Simulation summary

[r2SCAN+DMFT at 600 K with a fixed double counting, paramagnetic] tetragonal CoNi₈ (space group I4/mmm): paramagnet's gap by DMFT = 0.0 eV, largest instantaneous local moment along one axis by DMFT = 1.66 μB, paramagnet's largest lasting local moment along one axis by DMFT = 1.07 μB
[PBEsol+DMFT at 600 K with a fixed double counting, paramagnetic] orthorhombic VAs (space group Cmcm), double counting: fixed, kelvin: 600: paramagnet's gap by DMFT = 0.0 eV, mass enhancement by DMFT = 2.20, electronic heat capacity coefficient γ by DMFT, per formula unit = 12.1 mJ/(mol K²), paramagnet's largest lasting local moment along one axis by DMFT = 0.90 μB, largest instantaneous local moment along one axis by DMFT = 2.09 μB; vs measured: VAs (Pnma): band gap = 0 eV (metallic, no gap)
[r2SCAN+DMFT at 600 K with a fixed double counting, paramagnetic] orthorhombic MnFe₂B₄ (space group Immm): paramagnet's gap by DMFT = 0.0 eV, instantaneous local moment by DMFT = 2.143 μB, lasting local moment by DMFT = 1.09 μB
[PBEsol+DMFT at 600 K with a fixed double counting, paramagnetic] L10 FePt (space group P4/mmm): paramagnet's gap by DMFT = 0.0 eV, largest instantaneous local moment along one axis by DMFT = 2.87 μB, paramagnet's largest lasting local moment along one axis by DMFT = 2.66 μB
[PBEsol+DMFT at 600 K with a fixed double counting, paramagnetic] orthorhombic Co₉B (space group Cmcm), double counting: fixed, bands: pbesol, kelvin: 600: paramagnet's gap by DMFT = 0.0 eV, mass enhancement by DMFT = 3.60, electronic heat capacity coefficient γ by DMFT, per formula unit = 415.5 mJ/(mol K²), paramagnet's largest lasting local moment along one axis by DMFT = 1.24 μB, largest instantaneous local moment along one axis by DMFT = 1.74 μB
[r2SCAN+DMFT at 600 K with a fixed double counting, paramagnetic] HfFeP (space group Pnma), double counting: fixed, bands: r2scan, kelvin: 600: paramagnet's gap by DMFT = 0.0 eV, paramagnet's largest lasting local moment along one axis by DMFT = 0.70 μB, largest instantaneous local moment along one axis by DMFT = 1.82 μB
[PBEsol+DMFT at 600 K with a fixed double counting, paramagnetic] rhombohedral Ti₂In₂N (space group R3̄m): paramagnet's gap by DMFT = 0.0 eV, mass enhancement by DMFT = 1.18, electronic heat capacity coefficient γ by DMFT, per formula unit = 8.3 mJ/(mol K²), largest instantaneous local moment along one axis by DMFT = 1.57 μB, paramagnet's largest lasting local moment along one axis by DMFT = 0.13 μB
[PBEsol+DMFT at 600 K with J = 1.2 eV, paramagnetic] ZrVO4 (space group P2/c), j: 1.2, double counting: following, bands: pbesol, kelvin: 600: paramagnet's gap by DMFT = 0.0 eV, paramagnet's largest lasting local moment along one axis by DMFT = 1.09 μB, largest instantaneous local moment along one axis by DMFT = 1.66 μB
[PBEsol+DMFT at 600 K with a fixed double counting, paramagnetic] rhombohedral Hf₄NbC₅ (space group R3̄m): paramagnet's gap by DMFT = 0.0 eV, mass enhancement by DMFT = 1.03, electronic heat capacity coefficient γ by DMFT, per formula unit = 6.1 mJ/(mol K²), largest instantaneous local moment along one axis by DMFT = 1.65 μB, paramagnet's largest lasting local moment along one axis by DMFT = 0.06 μB
[r2SCAN+DMFT at 600 K with a fixed double counting, paramagnetic] PrCo2Al8 (space group Pbam) (remark: 4f levels left out; 4f moments left out): paramagnet's gap by DMFT = 0.0 eV, mass enhancement by DMFT = 1.10, electronic heat capacity coefficient γ by DMFT, per formula unit = 11.1 mJ/(mol K²), largest instantaneous local moment along one axis by DMFT = 1.28 μB, paramagnet's largest lasting local moment along one axis by DMFT = 0.05 μB
[PBEsol+DMFT at 600 K with a fixed double counting, paramagnetic] WRu5Si4 (space group R-3m), double counting: fixed, bands: pbesol, kelvin: 600: paramagnet's gap by DMFT = 0.0 eV, mass enhancement by DMFT = 1.07, electronic heat capacity coefficient γ by DMFT, per formula unit = 19.7 mJ/(mol K²), lasting local moment by DMFT = 0.11 μB, instantaneous local moment by DMFT = 1.452 μB
[PBEsol+DMFT at 600 K with a fixed double counting, paramagnetic] trigonal NiPd₃Cu₂ (space group P3̄m1), double counting: fixed, bands: pbesol, kelvin: 600: paramagnet's gap by DMFT = 0.0 eV, mass enhancement by DMFT = 2.02, electronic heat capacity coefficient γ by DMFT, per formula unit = 48.9 mJ/(mol K²), paramagnet's largest lasting local moment along one axis by DMFT = 0.67 μB, largest instantaneous local moment along one axis by DMFT = 1.07 μB
[r2SCAN+DMFT at 600 K with a fixed double counting, paramagnetic] tetragonal TaCo₂B₂ (space group I4/mmm): paramagnet's gap by DMFT = 0.0 eV, mass enhancement by DMFT = 1.18, electronic heat capacity coefficient γ by DMFT, per formula unit = 6.1 mJ/(mol K²), largest instantaneous local moment along one axis by DMFT = 1.39 μB, paramagnet's largest lasting local moment along one axis by DMFT = 0.07 μB
[PBEsol+DMFT at 600 K, paramagnetic] trigonal NiScGa₂S₅ (space group P3m1), double counting: following, bands: pbesol, kelvin: 600: paramagnet's gap by DMFT = 0.0 eV, mass enhancement by DMFT = 2.95, electronic heat capacity coefficient γ by DMFT, per formula unit = 17.5 mJ/(mol K²), paramagnet's largest lasting local moment along one axis by DMFT = 0.52 μB, largest instantaneous local moment along one axis by DMFT = 1.03 μB
[r2SCAN+DMFT at 600 K with a fixed double counting, paramagnetic] tetragonal NiPd₂Cd (space group P4/mmm), double counting: fixed, bands: r2scan, kelvin: 600: paramagnet's gap by DMFT = 0.0 eV, paramagnet's largest lasting local moment along one axis by DMFT = 0.61 μB, largest instantaneous local moment along one axis by DMFT = 1.00 μB
[PBEsol+DMFT at 600 K with a fixed double counting, paramagnetic] La2Co4Cu5Ag (space group Cmmm): paramagnet's gap by DMFT = 0.0 eV, mass enhancement by DMFT = 2.06, electronic heat capacity coefficient γ by DMFT, per formula unit = 88.9 mJ/(mol K²), largest instantaneous local moment along one axis by DMFT = 1.63 μB, paramagnet's largest lasting local moment along one axis by DMFT = 0.83 μB
[PBEsol+DMFT at 600 K with a fixed double counting, paramagnetic] Mn2Co3Si (space group P63/mmc), double counting: fixed, bands: pbesol, kelvin: 600: paramagnet's gap by DMFT = 0.0 eV, paramagnet's largest lasting local moment along one axis by DMFT = 3.47 μB, largest instantaneous local moment along one axis by DMFT = 3.65 μB
[PBEsol+DMFT at 600 K with a fixed double counting, paramagnetic] monoclinic AgNiPd₃Se₄ (space group P2₁), double counting: fixed, bands: pbesol, kelvin: 600: paramagnet's gap by DMFT = 0.0 eV, mass enhancement by DMFT = 1.27, electronic heat capacity coefficient γ by DMFT, per formula unit = 16.0 mJ/(mol K²), paramagnet's largest lasting local moment along one axis by DMFT = 0.20 μB, largest instantaneous local moment along one axis by DMFT = 1.03 μB
[r2SCAN+DMFT at 600 K with a fixed double counting, paramagnetic] tetragonal FeIr₈ (space group I4/mmm): paramagnet's gap by DMFT = 0.0 eV, mass enhancement by DMFT = 1.22, electronic heat capacity coefficient γ by DMFT, per formula unit = 22.6 mJ/(mol K²), largest instantaneous local moment along one axis by DMFT = 1.99 μB, paramagnet's largest lasting local moment along one axis by DMFT = 0.72 μB
[r2SCAN+DMFT at 600 K with a fixed double counting, paramagnetic] tetragonal Fe₆Ni₂N (space group P4/mmm), double counting: fixed, bands: r2scan, kelvin: 600: paramagnet's gap by DMFT = 0.0 eV, paramagnet's largest lasting local moment along one axis by DMFT = 2.33 μB, largest instantaneous local moment along one axis by DMFT = 2.66 μB
[PBEsol+DMFT at 600 K with a fixed double counting, paramagnetic] Fe9Ge (space group C2/m), double counting: fixed, bands: pbesol, kelvin: 600: paramagnet's gap by DMFT = 0.0 eV, paramagnet's largest lasting local moment along one axis by DMFT = 2.23 μB, largest instantaneous local moment along one axis by DMFT = 2.56 μB
[r2SCAN+DMFT at 600 K with a fixed double counting, paramagnetic] cubic VFeCoGa (space group F4̄3m): paramagnet's gap by DMFT = 0.0 eV, largest instantaneous local moment along one axis by DMFT = 1.79 μB, paramagnet's largest lasting local moment along one axis by DMFT = 0.62 μB
[PBEsol+DMFT at 600 K with a fixed double counting, paramagnetic] Ti4ZnN2 (space group Cmcm): paramagnet's gap by DMFT = 0.0 eV, mass enhancement by DMFT = 1.20, electronic heat capacity coefficient γ by DMFT, per formula unit = 6.7 mJ/(mol K²), largest instantaneous local moment along one axis by DMFT = 1.60 μB, paramagnet's largest lasting local moment along one axis by DMFT = 0.10 μB
[r2SCAN+DMFT at 600 K with a fixed double counting, paramagnetic] fct CoPt, double counting: fixed, kelvin: 600: paramagnet's gap by DMFT = 0.0 eV; vs measured: CoPt (phase not stated): band gap = 0 eV (metallic, no gap)
[r2SCAN+DMFT at 600 K with a fixed double counting, paramagnetic] TiMo6Te6 (space group C2/m), double counting: fixed, bands: r2scan, kelvin: 600: paramagnet's gap by DMFT = 0.0 eV, paramagnet's largest lasting local moment along one axis by DMFT = 1.35 μB, largest instantaneous local moment along one axis by DMFT = 1.85 μB
[r2SCAN+DMFT at 600 K with a fixed double counting, paramagnetic] orthorhombic Fe₃Co₃Rh₂ (space group Amm2), double counting: fixed, kelvin: 600: paramagnet's gap by DMFT = 0.0 eV, paramagnet's largest lasting local moment along one axis by DMFT = 2.50 μB, largest instantaneous local moment along one axis by DMFT = 2.73 μB
[r2SCAN+DMFT at 600 K with a fixed double counting, paramagnetic] Mn3Co20B6 (space group Fm-3m): paramagnet's gap by DMFT = 0.0 eV, largest instantaneous local moment along one axis by DMFT = 3.51 μB, paramagnet's largest lasting local moment along one axis by DMFT = 3.25 μB
[PBEsol+DMFT at 600 K with a fixed double counting, paramagnetic] Ca2La2NiTi2N6 (space group I4/mmm), double counting: fixed, bands: pbesol, kelvin: 600: paramagnet's gap by DMFT = 0.0 eV, mass enhancement by DMFT = 1.26, electronic heat capacity coefficient γ by DMFT, per formula unit = 6.0 mJ/(mol K²), paramagnet's largest lasting local moment along one axis by DMFT = 0.21 μB, largest instantaneous local moment along one axis by DMFT = 1.04 μB
[r2SCAN+DMFT at 600 K with a fixed double counting, paramagnetic] tetragonal AcCo₂Si₂ (space group I4/mmm), double counting: fixed, bands: r2scan, kelvin: 600: paramagnet's gap by DMFT = 0.0 eV, mass enhancement by DMFT = 1.38, paramagnet's largest lasting local moment along one axis by DMFT = 0.26 μB, largest instantaneous local moment along one axis by DMFT = 1.34 μB
[r2SCAN+DMFT at 600 K with a fixed double counting, paramagnetic] orthorhombic NdNiSn (space group Pnma) (remark: 4f levels left out; 4f moments left out): paramagnet's gap by DMFT = 0.0 eV, mass enhancement by DMFT = 1.20, electronic heat capacity coefficient γ by DMFT, per formula unit = 7.9 mJ/(mol K²), largest instantaneous local moment along one axis by DMFT = 0.99 μB, paramagnet's largest lasting local moment along one axis by DMFT = 0.10 μB
[PBEsol+DMFT at 600 K with a fixed double counting, paramagnetic] tetragonal Sc₂TiRh₅B₂ (space group P4/mbm): paramagnet's gap by DMFT = 0.0 eV, mass enhancement by DMFT = 1.11, electronic heat capacity coefficient γ by DMFT, per formula unit = 5.7 mJ/(mol K²), instantaneous local moment by DMFT = 1.535 μB, lasting local moment by DMFT = 0.06 μB
[PBEsol+DMFT at 600 K with a fixed double counting, paramagnetic] NiPd6B (space group R-3), double counting: fixed, bands: pbesol, kelvin: 600: paramagnet's gap by DMFT = 0.0 eV, paramagnet's largest lasting local moment along one axis by DMFT = 0.80 μB, largest instantaneous local moment along one axis by DMFT = 1.06 μB